formula, symmetry, system, theory, result, measured
Mn2GeSe5, P-1, -, HSE06+D3, calculated minimum direct energy gap 0.57 eV; density 5.44 g/cm^3, -
CuMgP, Pnma, -, GW (G0W0@HSE06), Z_VBM 0.77; QP renormalization factor Z_CBM 0.79, -
Pt9MnHf2, P4/mmm, -, r2SCAN, max. atomic-sphere spin moment m_s 4.22 Bohr magnetons, -
BaIn2O4, P21/m, "Mg on In's site, site 2e at 0.84 0.25 0.89, in the growth that favours it most", r2SCAN with HSE06 band edges, energy of formation for net charge +1 with the electron chemical potential at the VBM 1.40 eV; energy of formation for net charge -1 with the electron chemical potential at the VBM 2.39 eV, -
ZnPbTl2F6, R-3, -, r2SCAN, nearest-neighbour bond length d(Zn–F) 2.04 Å; nearest-neighbour bond length d(Pb–F) 2.44 Å; nearest-neighbour bond length d(Tl–F) 2.81 Å, -
GaKH2, Pnma, -, r2SCAN, formation energy relative to the convex hull 0.0 meV per atom; cohesive energy E_c 2.40 eV per atom; density 2.59 g/cm^3, -
ReMoS2Te2, Cm, [001]–[010] shear strain: +3.6%, HSE06+D3(BJ), calculated band gap 0.00 eV, -
V3Zn, Pm-3n, -, r2SCAN, density 6.57 g/cm^3; cohesive energy E_c 3.89 eV per atom; density of states at the Fermi energy 1.121 per eV per atom, -
Cr2BiAgO8, I-4, -, r2SCAN, cell volume per atom 12.4 A^3/atom, volume = 12.94 Å³/atom (diffraction)
Li2KPSe4, I-42m, -, r2SCAN+rVV10, m_e* 0.55 m_0, -
Hg2Os2LaC, P4/mmm, fixed LaOs2Zn2C cell, LDA, density of electronic states g(E) within roughly 0.2 eV on either side of the Fermi level 0.479 states/eV per atom, -
C26H10F2N4Se2, P-1, -, r2SCAN+rVV10, m_e* 1.90 m_0, -
BiRh2Ti2As, P-4m2, -, HSE06, calculated minimum direct band gap 1.432 eV; harmonic average of the effective mass of holes over crystal directions 0.519 m_0; arithmetic mean of the Voigt and Reuss shear moduli 56.87 GPa; E_VRH 152.6 GPa; elastic constant C11 240.8 GPa; elastic constant C12 111.8 GPa, -
Hg5N4, C2/m, -, r2SCAN+rVV10, average atomic basin volume of mercury from Bader analysis 34.2 Å3; average atomic basin volume of nitrogen from Bader analysis 17.4 Å3, -
SrGeSeO6, P312, T = 600 K, r2SCAN, median phonon MFP for thermal transport 14 nm; median group speed of heat-conducting phonon modes 3.4 km s⁻¹; median phonon scattering time for heat-carrying modes 4.5 ps, -
MnNd4OSe6, P63mc, T = 300 K, r2SCAN, median phonon MFP for thermal transport 4.7 nm; median group speed of heat-conducting phonon modes 1.7 km s⁻¹; median phonon scattering time for heat-carrying modes 2.4 ps, -